DFT results

HSE06+D3 gives Bi₂Sb₄SeTe₈ in Cm a calculated Eg (direct) of 0.626 eV.
r2SCAN predicts that Sc₂Ir₆P in Fm3̄m has an average QTAIM charge of Sc of 1.71 e, an average QTAIM charge of Ir of -0.63 e and an average QTAIM charge of P of 0.37 e.
r²SCAN+rVV10 gives CuTaWO7 in P-1 a density of 7.78 g/cm³, an energy above the convex hull of competing phases of 61 meV per atom and an E_coh per atom of 6.22 eV per atom.
r²SCAN+rVV10 predicts that RbMg₄AsP₂ in P4/mmm has a shortest Mg–P bond length of 2.52 Å, a shortest Mg–As bond length of 2.76 Å and a shortest Rb–P bond length of 3.80 Å.
r2SCAN gives TiVSnC in P6₃mc a density of 6.72 g/cm³, an energy above the convex hull of competing phases of 32 meV per atom, an E_coh per atom of 5.64 eV per atom and a density of states at the Fermi level of 0.55 per eV per atom.
r2SCAN predicts that Sr₂MnN₃ in P1̄ has an energy above hull (E_hull) of 0.0 meV per atom, an E_coh per atom of 4.45 eV per atom and a density of 4.88 g/cm³.
LDA gives Y₂C(0 0 1) surface in Fd3̄m (12.8 Å thick film) a work function φ of 2.3 eV. In the lab, Y2C (R-3m) shows a work function of 2.9 eV (polycrystal, photoelectron spectroscopy).
r2SCAN predicts that Ca₃Fe₂N₄ in Imm2 has a principal EFG component Vzz at the Fe site of -9.37 ×10²¹ V/m² and a Fe quadrupolar asymmetry parameter ηQ of 0.62.
r2SCAN predicts that CsCl-type CaTl in Pm-3m has a CIELAB lightness L* of 85, a color coordinate a* of 5, a colour coordinate b* of 18 and a C*ab of 19.
r²SCAN with HSE06's shift predicts that melt-quenched amorphous As–Te–Se (24 at.% As, 8 at.% Te and 68 at.% Se) (remark: a learned potential made the glass) has a n at 1550 nm of 2.974.
r2SCAN predicts that Ni₃AuGa₂ in P4/mmm has a Ga 4p orbital occupancy per atom of 2.5 and an occupied Ga 4p band centre relative to EF of -4.66 eV.
r²SCAN+U predicts that FeRuO4 in P21/c has a net spin moment of 0.0 μ_B/atom.
r2SCAN predicts that the Hf 4f core level of Ba4HfO6 in R-3c (reference: hafnium, in space group 194) has a binding energy with respect to the top of the valence band of 13.72 eV, a core-level binding energy shift of -0.48 eV, an initial-state contribution to the binding energy shift of -2.35 eV and a final-state screening contribution to the chemical shift of 1.86 eV.
r²SCAN+rVV10 gives SrHfS₃ in R3̄ an energy above hull (E_hull) of 65 meV per atom, an E_coh per atom of 5.63 eV per atom, a density of 4.81 g/cm³ and a heat of formation with spin-orbit effects included of -2.055 eV per atom.
optB86b-vdW predicts that a (001)-oriented slab of Pb₃S₂Br₂ (~8 Å thick, indexed on the ordered crystal's axes, outermost Br replaced by I) has an electron affinity of 3.8 eV.
r2SCAN gives melt-quenched amorphous Si-La-O-N (cation ratio Si:La = 89:11, N/(N+O) = 0.06) (remark: a learned potential made the glass) a zero-frequency dielectric constant of 6.187.
r2SCAN predicts that Rh₈Al in I4/mmm has a hyperbolic bandwidth of 0.00 eV and an average imaginary part of the interband relative permittivity (800–2500 nm) of 93.
r²SCAN+rVV10 predicts that BiPt₂Se₃ in P3̄m1 has a principal EFG component Vzz at the Bi site of 15.6 ×10²¹ V/m², a Bi quadrupolar asymmetry parameter ηQ of 0.00, a magnitude of e²qQ/h at the Bi site of 160 MHz, a Bi NQR frequency ν_NQR (highest line) of 26.6 MHz, a principal EFG component Vzz at the Se site of -5.87 ×10²¹ V/m² and a Se quadrupolar asymmetry parameter ηQ of 0.27.
r2SCAN predicts that Pd7Bi2Te2 in C2/m has an unscreened plasma energy of the conduction electrons of 3.60 eV, a lowest principal unscreened plasma frequency of 3.23 eV, a lowest plasmon energy of 14.58 eV, a localized surface plasmon resonance quality factor −ε1/ε2 at 633 nm of 0.07, a total solar absorptance of an opaque surface of 42 % and a visible light transmission (VLT) through a 10 nm film of 26 %.
r²SCAN+rVV10 predicts that LaBiSb₂ in P4/mmm has an absorption cross section per particle volume (C_abs/V) for a small sphere immersed in water, 400 to 700 nm of 13 μm²/μm³ and an absorption cross section per particle volume (C_abs/V) for a small sphere immersed in water, 700 to 1350 nm of 3.6 μm²/μm³.
r²SCAN-L predicts that Mg₇Zn₂Al₂ in C2/m has a calculated E_gap of 0.0 eV.
r2SCAN predicts that YAu2 in I4/mmm has a reflectance (λ = 450 nm) of 43 %, a reflectance (λ = 550 nm) of 57 %, a reflectance (λ = 633 nm) of 54 % and a reflectance (λ = 650 nm) of 55 %.
r2SCAN predicts that NbVCAs in P3̄m1 has a formation energy per atom of -0.7 eV per atom.
r²SCAN+rVV10 predicts that Sr3SnBr8 in C222 has a calculated SOC-corrected minimum direct gap of 3.77 eV.